Computed values

TaNb2Co2Al7 (space group Cm) | r²SCAN | lattice constant a 13.48 Å | lattice constant b 5.406 Å | lattice constant c 4.897 Å | density 6.280 g/cm³ | mean distance to the nearest neighbour 2.633 Å | β of the conventional cell 93.56 °
W (space group Pm-3n) | r²SCAN | lattice constant a 5.053 Å | density 18.92 g/cm³ | mean distance to the nearest neighbour 2.601 Å | mean distance from W to its 12 nearest neighbours 2.889 Å [measured: a = 5.051 Å (β-W (A15)), density = 19.1 g/cm³ (β (A15, Cr3Si type), pycnometric)]
B3As2Sb (space group Imm2) | GGA-PBEsol | lattice constant a 3.483 Å | lattice constant b 10.45 Å | lattice constant c 4.933 Å | density 5.622 g/cm³ | mean distance to the nearest neighbour 2.095 Å | shortest distance from B to its first shell of neighbours 2.069 Å
K2TlCl3 (space group Immm), +1% biaxial strain in the (100) plane | HSE06 | lattice constant a 4.485 Å | lattice constant b 6.464 Å | lattice constant c 13.75 Å | density 3.241 g/cm³ | mean distance to the nearest neighbour 3.183 Å | shortest distance from Tl to its first shell of neighbours 3.232 Å
YNiAl2 (space group Cmcm) | BLYP | lattice constant a 4.081 Å | lattice constant b 10.493 Å | lattice constant c 6.928 Å
AuZn (space group P213) | r²SCAN | lattice constant a 5.027 Å | density 13.72 g/cm³ | mean distance to the nearest neighbour 2.666 Å
MnFePt2Ni2 (space group P2) | GGA-PBEsol | lattice constant a 4.417 Å | lattice constant b 2.660 Å | lattice constant c 6.343 Å | density 13.79 g/cm³ | mean distance to the nearest neighbour 2.516 Å | β of the conventional cell 92.56 °
Y4FeZn3 (space group P4/mmm) | r²SCAN | lattice constant a 3.555 Å | lattice constant c 14.13 Å
L12 Fe3Pt (space group Pm-3m) | revPBE+D3 | lattice constant a 3.689 Å [measured: a = 3.87 Å (diffraction)]
Ag2CuSnS4 (space group I-4), tin-site aluminum (Al_Sn), 1 in 4 | r²SCAN | lattice constant a 5.677 Å | lattice constant c 10.80 Å | mean distance from the doped site to its 4 nearest neighbours 2.263 Å | change in volume per atom -1.929 %
beta′-MoO3 (space group P21/c), -1% biaxial strain in the (001) plane | GGA-PBEsol | lattice constant a 7.185 Å | lattice constant b 7.571 Å | lattice constant c 10.63 Å | density 4.464 g/cm³ | mean distance to the nearest neighbour 1.770 Å | shortest distance from Mo to its first shell of neighbours 1.727 Å [measured: MoO3 (P21/c): a = 7.425 Å (neutron powder diffraction, on the paper's own axes); unstrained MoO3 (rhombic, Pnma): density = 4.7 g/cm³]
ZrRuAu2 (space group P4/mmm) | r²SCAN | lattice constant a 3.925 Å | lattice constant c 4.391 Å
TiIrRhGa (space group I-4m2) | r²SCAN | lattice constant a 4.090 Å | lattice constant c 6.777 Å | density 12.09 g/cm³ | mean distance to the nearest neighbour 2.656 Å
PbCd2ZnSe4 (space group P1), Cm order with 46% unlike pairs | HSE06 | lattice constant a 4.294 Å | lattice constant b 8.039 Å | lattice constant c 8.172 Å | density 5.785 g/cm³ | mean distance to the nearest neighbour 2.593 Å
Ba2MgAgAl4 (space group C2/m), +0.8% uniaxial strain along [010] | r²SCAN | lattice constant a 12.78 Å | lattice constant b 4.574 Å | lattice constant c 8.039 Å | density 3.733 g/cm³ | mean distance to the nearest neighbour 2.914 Å | mean transverse strain -0.230 %
SnGe2C (space group R3m), +1% biaxial strain in the (0001) plane | r²SCAN | lattice constant a 3.819 Å | lattice constant c 18.71 Å | density 5.819 g/cm³ | mean distance to the nearest neighbour 2.173 Å | shortest distance from Ge to its first shell of neighbours 1.999 Å | longest distance from Ge to its first shell of neighbours 2.641 Å